DFT results

Task: estimate the MACE-MPA-0 (machine-learned potential) result for SrGeSb2O8 [C2/m].
Answer: lowest zone-centre optic mode frequency (negative when imaginary) -60.88 cm-1

Task: estimate the r2SCAN, against HSE06's band edges result for substitutional titanium on the zirconium site in MgZrO3 (magnesium zirconate) [R3c].
Answer: donor transition level below the conduction band minimum 5.49 eV, acceptor level above the VBM 5.02 eV and trap depth of the deepest defect level, relative to the nearest band edge 1.43 eV

Task: estimate the r²SCAN result for AlCu2Sr [P63/mmc].
Answer: absorption cross section per particle volume (C_abs/V) for a small sphere immersed in water, 400 to 700 nm 43 μm²/μm³ and absorption cross section per particle volume (C_abs/V) for a small sphere immersed in water, 700 to 1350 nm 4.9 μm²/μm³

Task: estimate the r²SCAN result for La4NS3 [I4/mmm].
Answer: interband contribution to ε_2 at 0.5 eV 14, interband contribution to ε_2 at 0.75 eV 3.5, interband contribution to ε_2 at 1 eV 1.8, interband contribution to ε_2 at 1.25 eV 1.4, interband contribution to ε_2 at 1.5 eV 0.88 and interband contribution to ε_2 at 2 eV 1.1

Q: What does r2SCAN+U give for Ni3O5Ti [Cm]?
A: The enthalpy of formation is -1.86 eV per atom.

Q: What does r2SCAN shifted to the HSE06 gap give for SrBeAsH [P3m1]?
A: The computed absorption onset relative to the band gap is 0.89 eV, the photon energy at which the direct absorption coefficient reaches 10 μm⁻¹ is 3.17 eV, the 589 nm absorption coefficient due to k-conserving transitions is 0.00 per μm and the limiting efficiency of a 0.5-micrometre-thick solar cell based on the direct absorption spectrum is 2.6 %.

Q: What does r2SCAN+rVV10 give for I-42d ZnGeAs2(110) on Fm-3m SrTe(100)?
A: The W_sep is 0.390 J/m², the closest atomic contact across the interface is 2.69 angstrom and the interfacial dipole is 1.36 eV.

Q: What does r2SCAN+SOC give for Z-phase CrNTa (+0.5% biaxial strain in the (100) plane)?
A: The volume per atom is 11.1 Å3/atom.

Q: What does r2SCAN+rVV10 give for C9H11N3O2S [P-1]?
A: The mean Bader effective charge Q_B of C is 0.34 e, the mean Bader effective charge Q_B of H is 0.22 e, the mean Bader effective charge Q_B of O is -1.18 e, the mean Bader effective charge Q_B of N is -0.99 e and the mean Bader effective charge Q_B of S is -0.16 e.

Task: estimate the r²SCAN result for Nd2Pt2O7 [Fd-3m].
Answer: 1D u_rms(Nd) at 298 K 0.071 angstrom, 1D u_rms(Pt) at 298 K 0.048 angstrom and 1D u_rms(O) at 298 K 0.071 angstrom

Q: What does PET-MAD-S 1.6 (machine-learned potential) give for Cd3Hg2Te6Zn [Cm]?
A: The incompressibility is 40 GPa.

Q: What does r²SCAN give for La8O8SeTe3 [P4/mmm] (at 600 K)?
A: The median mean free path of heat-carrying phonons is 6.0 nm, the median v_g of heat-carrying phonons is 2.3 km s⁻¹ and the median phonon lifetime (heat-carrying modes) is 3.1 ps.

Q: What does HSE06 give for Br3Cu [P-1]?
A: The computed E_gap is 0.09 eV.

Q: What does r2SCAN+rVV10 give for the 237Np Mössbauer parameters of I8LiNp2 [P-1]?
A: The Np Mössbauer shift δ (w.r.t. NpAl2) is 13 mm/s.

Q: What does r²SCAN give for AuPd2Zr [Pmmn]?
A: The avg. Im ε_inter for λ from 800 to 2500 nm is 19.

Q: What does r²SCAN give for Ge2LiPtY [I-4m2]?
A: The avg. Im ε_inter for λ from 800 to 2500 nm is 27.

Q: What does r2SCAN with spin–orbit coupling give for Ag3VO4 (silver orthovanadate) [C2/c] (remark: The undoped crystal's own electrons and holes change the coefficient by 10 μV/K or more up to 10¹⁸ per cm³ at 900 K, and the second set's often at heavier doping and lower temperature too. Those values hang on the gap, and on giving electrons and holes the same relaxation time. r2SCAN usually makes a gap too narrow. HSE06 gives these bands a gap of 2.03 eV)?
A: The intrinsic Seebeck coefficient along the second most conductive axis at 600 K is -468 μV/K, the intrinsic Seebeck coefficient along the second most conductive axis at 900 K is -409 μV/K and the intrinsic Seebeck coefficient along the least conductive principal axis at 900 K is -118 μV/K.

Task: estimate the HSE06 result for interstitial N in amorphous La2Hf2O7 (mean over sites, Fermi level at the valence band's top, against N2 molecules) (remark: this method failed its lab check; a learned potential made the glass).
Answer: ΔE_f (charge state +1) 0.88 eV, ΔE_f (charge state 0) 3.28 eV, ΔE_f (charge state -1) 5.78 eV, ΔE_f (charge state -2) 9.06 eV and ΔE_f (charge state -3) 11.46 eV

Q: What does r2SCAN with HSE06's shift give for amorphous Sn51Ga38Zn11 oxide (remark: a learned potential made the glass)?
A: The refractive index n at λ = 633 nm is 2.024.

Q: What does r2SCAN+rVV10 with HSE06 band edges give for a bilayer with Ca(OH)2 on top of Mo0.5W0.5S2 (remark: this method failed a lab check: barrier for holes)?
A: The VBM of Mo0.5W0.5S2 relative to Ca(OH)2 is 0.0764 eV.

Task: estimate the r²SCAN result for Ge6Nb [P21/c].
Answer: ρ 6.10 g/cm3, formation energy with respect to competing phases 80 meV atom⁻¹, E_coh per atom 4.30 eV per atom and density of states at the Fermi level 0.18 per eV per atom

Task: estimate the r²SCAN result for Rb2SbOF5 [I4mm].
Answer: splitting of the top two valence bands 0.00 eV

Task: estimate the r2SCAN+rVV10 result for GaNbTe3 [Cmc21].
Answer: ρ 6.43 g/cm3, formation energy with respect to competing phases 24 meV atom⁻¹ and E_coh per atom 3.94 eV per atom

Q: What does r²SCAN give for GdIn [P4/mmm]?
A: The interband contribution to ε_2 at 3 eV is 13 and the interband contribution to ε_2 at 5 eV is 7.1.

Q: What does PET-OMat-S (machine-learned potential) give for ZnTl2 [I4/mcm]?
A: The lowest zone-centre optic mode frequency (negative when imaginary) is 36.61 cm-1.

Experimentally, unstrained MoSe2 (P63/mmc) has a smallest direct gap of 1.47 eV (single crystal, optical absorption).
Q: What does GFN1-xTB (tight binding) give for 3R-MoSe2 [R3m] (-1.6% uniaxial strain along [0001]) (remark: doubtful: it relaxed to a cell whose proportions differ from the given one's by over 8%)?
A: The computed minimum direct band gap is 1.184 eV.

Q: What does HSE06 give for a random mixed crystal of Hf0.925Si0.075O2 [P21/c]?
A: The computed E_gap is 5.68 eV.

Task: estimate the r2SCAN+rVV10 result for RbGdSe2 [R-3m].
Answer: enthalpy of formation -2.01 eV per atom

Task: estimate the PET-OMat-S (machine-learned potential) result for Co5MnP [P4/mmm] (remark: without LO-TO splitting).
Answer: ω_max(Γ) 413 cm-1

Q: What does r²SCAN give for HfNi2Zr2 [P4/mbm]?
A: The Hf-5d N(E_F) per eV per Hf atom is 1.25, the Zr-4d N(E_F) per eV per Zr atom is 0.98 and the Ni-3d N(E_F) per eV per Ni atom is 0.41.

Q: What does r²SCAN give for PdSnF6 [P-31c] (at 600 K)?
A: The third-order force as a percentage of the second-order force for classical thermal displacements is 28, the 100 × τ_4ph⁻¹/τ_total⁻¹ for heat-carrying modes is 25 and the tunnelling contribution as a percentage of thermal conductivity is 23.

Q: What does r2SCAN+rVV10 give for Li8BiSb2 [Immm]?
A: The volume per atom is 19.1 Å3/atom.